First-principles data

crystal & symmetry & system & theory & remark & result & expt. \\
\hline
K$_{2}$YbCuCl$_{6}$ & Fm-3m & - & r2SCAN+rVV10 & - & reflectance at 450 nm 8 %; reflectance at 550 nm 8 %; reflectance at 633 nm 7 %; reflectance at 650 nm 7 % & - \\
HfV$_{6}$Ge$_{6}$ & P6/mmm & - & r2SCAN meta-GGA & - & DOS at E$_{F}$ with SOC 0.41 per eV per atom & - \\
SrO & P63/mmc & started as P63/mmc & DFT (PBEsol) & - & isotropic shear modulus μ (Hill approximation) 25.72 GPa; VRH Young's modulus 69.31 GPa; energy relative to the rock-salt phase 73.65 meV per atom; isotropic Poisson ratio (VRH) 0.347 & SrO (Fm-3m): shear modulus = 58.1 GPa (298 K), Poisson's ratio = 0.235 (isotropic average of measured elastic constants); SrO (cubic, Fm-3m): Young's modulus = 143 GPa (polycrystal, 293 K, isotropic average from single-crystal data) \\
Ca$_{2}$SF$_{2}$ & P-3m1 & - & r2SCAN meta-GGA & - & C$_{11}$ 118 GPa; C$_{12}$ 41.5 GPa; C$_{13}$ 51.0 GPa; C$_{33}$ 136 GPa; C$_{44}$ 51.4 GPa; C$_{14}$ 1.1 GPa & - \\
WMo$_{2}$Te$_{2}$Se$_{2}$S$_{2}$ & P3m1 & - & r2SCAN+rVV10 & has imaginary modes; may be too low, without LO-TO splitting & phonon cut-off frequency ν$_{max}$ 411 cm-1 & - \\
Ru(10-10) (P6$_{3}$/mmc)/SrAgP(10-10) (P6$_{3}$/mmc) Schottky contact & - & - & r2SCAN+rVV10 with HSE06 band edges & this method failed a lab check: a barrier's change between two metals on one substrate & E$_{c}$ − E$_{F}$ at the interface 1.32 eV; E$_{F}$ − E$_{v}$ at the interface -0.375 eV & - \\
P$_{2}$Te$_{3}$O$_{11}$ & P2$_{1}$/c & - & r2SCAN meta-GGA & - & energy offset between the first and second valence bands 0.00 eV & - \\
NiPt$_{3}$Si$_{4}$(012) & P2$_{1}$/m & - & the study of adsorption in HSE06+D4 (starting from r2SCAN's structures) & - & H adsorption energy (HSE06+D4) -0.93 eV; ΔE$_{ads}$(CH$_{3}$) at the HSE06-D4 level -0.81 eV; HSE06-D4 adsorption energy of H relative to that of CH$_{3}$ -0.12 eV & - \\
C$_{5}$H$_{4}$N$_{2}$O$_{3}$Se$_{2}$ & P-1 & - & r2SCAN+D3(BJ)-ATM & - & calculated minimum direct energy gap 2.506 eV & - \\
BaAg$_{2}$S$_{2}$ & I4/mmm & - & r2SCAN meta-GGA & - & V$_{zz}$(Ag) -1.05 ×10²¹ V/m²; η of the EFG at Ag 0.00; V$_{zz}$(Ba) 0.72 ×10²¹ V/m²; η of the EFG at Ba 0.00; magnitude of the Ba quadrupole coupling constant 4.12 MHz; highest-frequency Ba NQR line 2.06 MHz & - \\
hexagonal boron nitride & - & defect pair of a vacancy on the boron sublattice and a vacancy on the nitrogen sublattice & HSE06 hybrid DFT & the host may rearrange around v_B–v_N(-2); shallow levels aren't counted & lowest stable charge state q$_{min}$ -2 e & - \\
Mg5Au4Bi & P4/mmm & - & r2SCAN meta-GGA & - & unscreened Drude plasma energy 7.60 eV; lowest of the three principal unscreened plasma energies 6.42 eV; lowest bulk plasmon energy 9.43 eV; plasmonic quality factor −ε$_{1}$/ε$_{2}$ at 633 nm 1.9; total solar absorptance of an opaque surface 15 %; light transmittance τ$_{v}$ of a 10 nm layer 25 % & - \\
magnesium ditelluride & Pnnm & - & HSEsol, of the electrons alone, at long wavelengths & - & optical anisotropy Δn 0.503; refraction index 2.871 & - \\
K$_{3}$TiCl$_{7}$ & Cm & - & r2SCAN+rVV10 & - & electron effective mass m$_{n}$* (density of states) 9.4 m_0; CB effective density of states at 300 K 7.3e+20 cm⁻³; gap to the next-higher conduction band 0.00 eV; m$_{h}$ 5.1 m_0; valence-band density-of-states effective mass 14 m_0; effective DOS N$_{v}$ (T = 300 K) 1.4e+21 cm⁻³ & - \\
ZnNa$_2$B$_2$O$_5$ & C2/c, no. 15 & - & r2SCAN shifted to the HSE06 gap & - & long-wavelength refractive index 1.55; electronic dielectric constant 2.39; RI at 589 nm 1.56; birefringence Δn at long wavelengths 0.074; birefringence at 589 nm 0.077; Abbe number V$_{d}$ 60 & - \\
NiGeS & Pca2$_{1}$ & - & r2SCAN meta-GGA & - & energy difference ΔE (non-polar reference minus polar structure) 266 meV per atom & - \\
ZnNiTiO$_{4}$ & P4$_{1}$22 & - & r2SCAN+U & - & hole eff. mass (ab plane) 18 m_0; effective mass of holes in the c direction 4.9 m_0 & - \\
pyrochlore Lu$_{2}$V$_{2}$O$_{7}$ & - & - & r2SCAN+U & without LO-TO splitting & highest-frequency Γ mode without LO–TO splitting 766 cm-1 & - \\
orthorhombic lead(II) oxide & - & electrons as charge carriers & HSE06+SOC & - & thermopower at 600 K for a doping level of 1e+18 cm⁻³ -576 uV/K; thermopower at 600 K for a doping level of 1e+19 cm⁻³ -379 uV/K; thermopower at 600 K for a doping level of 1e+20 cm⁻³ -191 uV/K; thermopower at 600 K for a doping level of 1e+21 cm⁻³ -52 uV/K & - \\
C$_{14}$H$_{8}$N$_{2}$O$_{8}$ & P-1 & - & r2SCAN+rVV10 shifted to the HSE06 gap & - & long-wavelength refractive index 1.79; electronic dielectric constant 3.22; RI at 589 nm 1.85; birefringence Δn at long wavelengths 0.417; birefringence at 589 nm 0.476; Abbe number V$_{d}$ 18 & - \\
Li(XeF$_{2}$)$_{3}$(AsF$_{6}$) & P2$_{1}$ & - & r2SCAN+rVV10 & - & shear modulus G 7.1 GPa; elastic modulus 18.4 GPa; Poisson ratio 0.29; ρ 3.98 g/cm3; B 14.4 GPa; universal anisotropy index A^U 1.4 & - \\
NaTlHfCl$_{6}$ & P-31c & - & r2SCAN+rVV10 & - & E_above_hull 38 meV per atom; cohesion energy 3.98 eV per atom; ρ 3.87 g/cm3; formation enthalpy with spin-orbit coupling -1.956 eV per atom & - \\
SnAl$_{2}$O$_{4}$ & Cmcm & - & DFT (PBEsol) & - & ρ 5.348 g/cm3; average nearest-neighbor distance ⟨d$_{NN}$⟩ 1.986 angstrom; unit-cell edge length a 2.989 angstrom; length of lattice vector b 9.892 angstrom; cell length c 9.940 angstrom; avg. NN distance at the Sn site (6 neighbors) 2.496 angstrom & - \\
pentahydroborite (CaB$_{2}$O(OH)$_{6}$·2H$_{2}$O) & - & (100) surface plane, H termination above O & r2SCAN+rVV10 & - & surface energy 0.56 J/m² & - \\